Simulation summary

Measurements on RbMnP (P4/nmm) find an ordered moment of 3.87 μB (powder, for Mn, 12.5 K, neutron diffraction). We ran r2SCAN meta-GGA on RbMnP (space group P4/nmm) and found that its density of states N(E) averaged over approximately E$_{F}$ ± 0.4 eV is 0.641 states/eV per atom, its spin polarization ratio near the Fermi energy is -25.38 % and its largest local magnetic moment (spin contribution) is 2.126 μB. We ran MACE-MPA-0 (machine-learned potential) on Cd2SnPbGe2P2As2 (space group P1) (-1.6% biaxial strain in the (100) plane) (remark: without LO-TO splitting) and found that its top zone-centre optical mode is 283 cm^-1. We ran r2SCAN meta-GGA on trigonal TiTaC (space group P3m1) and found that its titanium electric field gradient (V$_{zz}$) is -0.95 ×10²¹ V/m², its (V$_{xx}$ − V$_{yy}$)/V$_{zz}$ at the Ti site is 0.00, its absolute value of the nuclear quadrupole coupling constant of titanium is 5.70 MHz, its Ti NQR frequency ν$_{NQR}$ (highest line) is 1.22 MHz, its tantalum electric field gradient (V$_{zz}$) is 3.60 ×10²¹ V/m² and its (V$_{xx}$ − V$_{yy}$)/V$_{zz}$ at the Ta site is 0.00. We ran r2SCAN meta-GGA on rhombohedral YZr$_{3}$Co$_{8}$ (space group R3m) and found that its DOS at E$_{F}$ is 0.57 per eV per atom. We ran r2SCAN + SOC on electrons in MoTeO6 (space group R-3) and found that its thermoelectric power (TEP) at room temperature with doping of 1e+18 per cubic centimetre is -554 μV K⁻¹, its thermoelectric power (TEP) at room temperature with doping of 1e+19 per cubic centimetre is -357 μV K⁻¹, its thermoelectric power (TEP) at room temperature with doping of 1e+20 per cubic centimetre is -172 μV K⁻¹ and its thermoelectric power (TEP) at room temperature with doping of 1e+21 per cubic centimetre is -52 μV K⁻¹. When In3ZrF7 (space group P1) is calculated with r2SCAN+rVV10 shifted to the HSE06 gap, the long-wavelength refractive index is 2.05, the electronic dielectric constant is 4.19, the index of refraction at 589 nm is 2.19, the long-wavelength birefringence is 0.159, the optical birefringence at 589 nm is 0.235 and the reciprocal dispersive power is 8.8. We ran r2SCAN meta-GGA on trigonal Ca$_{3}$Pd$_{2}$Zn$_{2}$P$_{4}$ (space group P-3m1) and found that its dip position in the reflection spectrum is 520 nm and its reflectivity at the dip wavelength is 28 %. We ran r2SCAN+rVV10 with HSE06 band edges on a Ti interstitial in CdTe (remark: further charges may be stable) and found that its (3+/2+) CTL above the VBM is 0.21 eV, its (3+/2+) CTL below the CBM is 1.36 eV, its (2+/+) CTL above the VBM is 0.97 eV and its (2+/+) CTL below the CBM is 0.60 eV. When monoclinic MoTaNb$_{2}$W$_{4}$ (space group C2/m) is calculated with r2SCAN meta-GGA, the ρ$_{calc}$ is 15.04 g/cm3, the mean nearest-neighbour distance is 2.766 Å, the cell length a is 5.549 Å, the b lattice parameter is 9.117 Å, the lattice parameter c is 5.540 Å and the conventional unit cell angle β is 109.3 deg. We ran r2SCAN+rVV10 on monoclinic Zn$_{2}$P$_{2}$Se$_{6}$ (space group C2/m) and found that its mean atoms-in-molecules (AIM) charge on Zn is 0.88 e, its mean atoms-in-molecules (AIM) charge on P is 0.41 e and its mean atoms-in-molecules (AIM) charge on Se is -0.43 e. When BeAg2TiSe4 (space group I-4) (at 3 GPa) is calculated with DFT (PBEsol) (remark: without LO-TO splitting), the top zone-centre optical mode is 495 cm^-1. We ran r2SCAN with HSE06 band edges on the H vacancy in orthorhombic (H$_{3}$O)LiSO$_{4}$ (space group Pna2$_{1}$) (4a (0.01, 0.18, 0.48)) (remark: further charges may be stable) and found that its zero-phonon line for electron capture in charge state 0 is 5.29 eV, its Franck–Condon relaxation energy on electron trapping by the 0 charge state is 1.97 eV, its average phonon energy for electron capture in charge state 0 is 184 meV, its classical nonradiative multiphonon (NMP) barrier for electron capture in charge state 0 is 1.41 eV, its luminescence peak if a centre of charge 0 captures an electron radiatively is 3.33 eV and its emission FWHM at room temperature for electron capture in charge state 0 is 1.42 eV. We ran SevenNet-l3i5 (machine-learned potential) on orthorhombic La$_{2}$GaSn (space group Amm2) and found that its formation energy is -0.73 eV atom⁻¹. We ran mBJ on monoclinic CuBi$_{3}$O$_{6}$ (space group P2/m) (remark: doubtful) and found that its electron effective mass is 1.97 mₑ. We ran optB88-vdW on triclinic Sr$_{2}$Te$_{3}$ (space group P-1) (at the lattice parameters of Sr$_{2}$Se$_{3}$) and found that its electron effective mass is 0.11 mₑ. We ran HSE06 hybrid DFT on tetragonal BaLaCuO$_{4}$ (space group I4mm) (+1% (001) biaxial strain) (remark: doubtful: it relaxed to a cell whose proportions differ from the given one's by over 8%) and found that its density of states N(E) averaged over approximately E$_{F}$ ± 0.2 eV is 0.271 states/eV per atom, its strain-induced change in total energy is 1.349 meV per atom and its average in-plane stress (tensile positive) is 1.597 GPa. We ran r2SCAN meta-GGA on tetragonal Y$_{5}$Si$_{2}$Sb (space group I4/mcm) and found that its mean atoms-in-molecules (AIM) charge on Y is 1.38 e, its mean atoms-in-molecules (AIM) charge on Si is -2.21 e and its mean atoms-in-molecules (AIM) charge on Sb is -2.21 e. When a tetragonal Ag$_{2}$MgGeS$_{4}$(112) slab (space group I-4) (top layer S, then Ag$_{2}$MgGe, from the bulk band edges) is calculated with HSE06 hybrid DFT, the conduction band minimum below the vacuum level is 5.08 eV. We ran MGGAC on trigonal LaRhPoO$_{6}$ (space group P312) and found that its calculated smallest valence-to-conduction band gap at the same k-point is 1.738 eV. We ran r2SCAN + SOC on electrons as charge carriers in triclinic BaNpO$_{4}$(OH)·H$_{2}$O (space group P-1) (remark: The undoped crystal's own electrons and holes change the coefficient by 10 μV/K or more up to 10¹⁹ per cm³ at 900 K, and the second set's often at heavier doping and lower temperature too. Those values, of which some even have their sign reversed, hang on the gap, and on giving electrons and holes the same relaxation time. r2SCAN usually makes a gap too narrow. HSE06 gives these bands a gap of 3.18 eV; The electrons are so heavy that they may hop rather than move in bands, which the calculation assumes) and found that its (PF/τ)_max (300 K) is 0.10 ×10¹⁰ W/(m K² s), its (PF/τ)_max (600 K) is 0.079 ×10¹⁰ W/(m K² s) and its (PF/τ)_max (900 K) is 0.064 ×10¹⁰ W/(m K² s). When Sc2TiNi2 (space group Immm) is calculated with r2SCAN meta-GGA, the reflectance (λ = 450 nm) is 50 %, the reflectance (λ = 550 nm) is 52 %, the reflectance (λ = 633 nm) is 58 % and the reflectance (λ = 650 nm) is 59 %. When Y2Ru4Ge3P (space group P4mm) is calculated with r2SCAN meta-GGA, the stiffness matrix element C$_{11}$ is 256 GPa, the stiffness matrix element C$_{12}$ is 109 GPa, the stiffness matrix element C$_{13}$ is 102 GPa, the stiffness matrix element C$_{33}$ is 231 GPa, the stiffness matrix element C$_{44}$ is 70.4 GPa and the stiffness matrix element C$_{66}$ is 111 GPa. We ran r2SCAN+D3(BJ) on HfTe2 (space group C2/m) and found that its density of states N(E) averaged over approximately E$_{F}$ ± 0.4 eV is 0.198 states/eV per atom. When Ti4CuAu3 (space group P4mm) is calculated with r2SCAN meta-GGA, the copper electric field gradient (V$_{zz}$) is -2.87 ×10²¹ V/m², the (V$_{xx}$ − V$_{yy}$)/V$_{zz}$ at the Cu site is 0.00, the absolute value of the nuclear quadrupole coupling constant of copper is 15.2 MHz and the Cu NQR frequency ν$_{NQR}$ (highest line) is 7.62 MHz. We ran r2SCAN+rVV10 with HSE06 band edges on Se replacing As in monoclinic As$_{2}$Te$_{3}$ (Wyck. 4i, x/a = 0.12, y/b = 0, z/c = 0.44) (remark: further charges may be stable) and found that its (+/−) CTL above the VBM is 0.46 eV and its (+/−) CTL below the CBM is 0.30 eV. We ran r2SCAN+rVV10 shifted to the HSE06 gap on triclinic C$_{10}$H$_{8}$O$_{5}$ (space group P-1) and found that its principal refractive index at 589 nm (26° from a) is 1.49, its refractive index at 589 nm nearly normal to the ac plane is 1.89 and its n(589 nm) at 21° from c is 2.10. When trigonal AcRuTlH$_{6}$ (space group P3m1) is calculated with r2SCAN shifted to the HSE06 gap, the ordinary-ray index of refraction at a wavelength of 589 nm is 3.29 and the n$_{c}$(589 nm) is 3.20. When Rb3SbS4 (space group Pnma) is calculated with r2SCAN+rVV10, the formation energy relative to the convex hull is 0.0 meV per atom, the crystal binding energy relative to isolated atoms is 3.29 eV atom⁻¹, the ρ$_{calc}$ is 3.28 g/cm3 and the energy of formation including the spin-orbit interaction is -1.084 eV atom⁻¹. When SrMg2Sb2 (space group I4/mmm) (on the lattice of SrMg2Bi2) is calculated with MN15-L, the E$_{onset}$ (α = 10 μm⁻¹) is 1.681 eV, the 589 nm reflectivity is 43.09 %, the index of refraction at 589 nm is 4.283, the Im(ñ) at 589 nm is 1.482, the index of refraction at 193 nm is 0.740 and the Im(ñ) at 193 nm is 1.981. We ran r2SCAN+rVV10 on Al$_{39.7}$Si$_{4.9}$O$_{27.7}$N$_{27.7}$ glass (remark: a learned potential made the glass) and found that its electronic dielectric constant is 3.54 and its zero-frequency dielectric constant is 9.32. We ran r2SCAN meta-GGA on hexagonal Ti$_{6}$BAs$_{2}$ (space group P-62m) and found that its bulk modulus is 156 GPa. When orthorhombic V$_{2}$BC (space group Amm2) is calculated with r2SCAN+rVV10, the calculated band-gap energy is 0.00 eV.